crystal & space group & system & measured & theory & remark & result \\
\hline
BiO$_{4}$Rb$_{2}$Y & P2/m, no. 10 & - & - & r2SCAN & - & nearest neighbours (Y–O) 2.31 Å; nearest neighbours (Bi–O) 2.42 Å; nearest neighbours (Rb–O) 2.87 Å \\
NaSbF6 & R-3 & - & - & PBEsol & - & lowest optical phonon at the zone centre (negative if imaginary) 61.82 cm⁻¹ \\
trigonal O$_{2}$SY$_{2}$ & - & S vacancy (V$_{\mathrm{S}}$) & - & HSE06 & further charges may be stable & transition level above valence band (+2/+1) 2.17 eV; transition level below conduction band (+2/+1) 1.97 eV; transition level above valence band (+1/0) 3.01 eV; transition level below conduction band (+1/0) 1.13 eV \\
GaHNaP & P6$_{3}$mc, no. 186 & - & - & DSH & - & calculated smallest direct gap 3.606 eV; median energy of the optical transitions 6.008 eV \\
BaGa$_{2}$Sb$_{2}$ & Pnma, no. 62 & (011) slab, terminated by Sb over Ga, from the bulk band edges & - & r²SCAN+rVV10 & - & surface electron affinity 3.53 eV \\
ordered Hf$_{1.5}$Ti$_{0.5}$Sb & Immm, no. 71 & - & - & r2SCAN & - & field gradient Vzz (Ti) -4.53 ×10²¹ V/m²; field gradient's asymmetry (Ti) 0.06; quadrupole coupling size (Ti) 27.1 MHz; highest NQR line (Ti) 5.80 MHz; field gradient Vzz (Sb) 1.70 ×10²¹ V/m²; field gradient's asymmetry (Sb) 0.06 \\
CdLuNO & Pmma & on the lattice of MgLuNO & - & r²SCAN+D4 & doubtful & mean electronic relative permittivity 5.497; long-wavelength refractive index (mean over directions) 2.345 \\
LiGaF4 & Cmmm & - & - & HSE06 & - & calculated band gap 8.16 eV \\
Cs$_{3}$MoO$_{4}$ & P2$_{1}$/m, no. 11 & - & - & r²SCAN+U & - & density 4.69 g/cm³; energy above competing phases 10 meV/atom \\
AcNpO$_{6}$Ti & P312, no. 149 & 237Np Mössbauer spectrum & - & r2SCAN & - & isomer shift against NpAl2 (Np) -38 mm/s \\
Mo(110) on ZnAl$_{2}$O$_{4}$(001) & - & - & - & r²SCAN+rVV10 & this method failed a lab check: a work of adhesion's change between two substrates & work of separation 1.24 J/m²; work of adhesion (at most twice the metal's surface energy) 1.24 J/m²; contact angle 129 degrees \\
AlGaAs (Al fraction 0.375)/AlAsP (P fraction 0.0625) heterojunction, strained to GaAs (001) & - & - & - & HSE06 + SOC & - & electron barrier from the first layer into the second -0.226 eV; hole barrier from the first layer into the second 0.401 eV; calculated first layer's gap 1.81 eV; calculated second layer's gap 1.99 eV \\
LuGaO3 & P63cm & - & - & r2SCAN & - & highest phonon frequency 721 cm-1; mean phonon frequency 347 cm-1; Debye temperature of the mean phonon frequency 666 K; widest phonon gap 6 cm-1; zero point energy 64.6 meV/atom; isochoric specific heat at 298 K 0.330 J/(g K) \\
HP1-S$_{2}$Si & - & - & S2Si (I-42d): volume = 21.34 Å³/atom (diffraction) & r²SCAN+D3(BJ) & - & volume 22.7 Å³ per atom \\
CrFr$_{2}$NiS$_{4}$ & P-1, no. 2 & - & - & r²SCAN+rVV10 & - & formation energy -1.01 eV per atom \\
HfScBiSrO$_6$ & Pc & temperature: 300 & - & HSE06 & - & lattice thermal conductivity along c at 300 K by the Boltzmann equation in HSE06 1.80 W/(m K) \\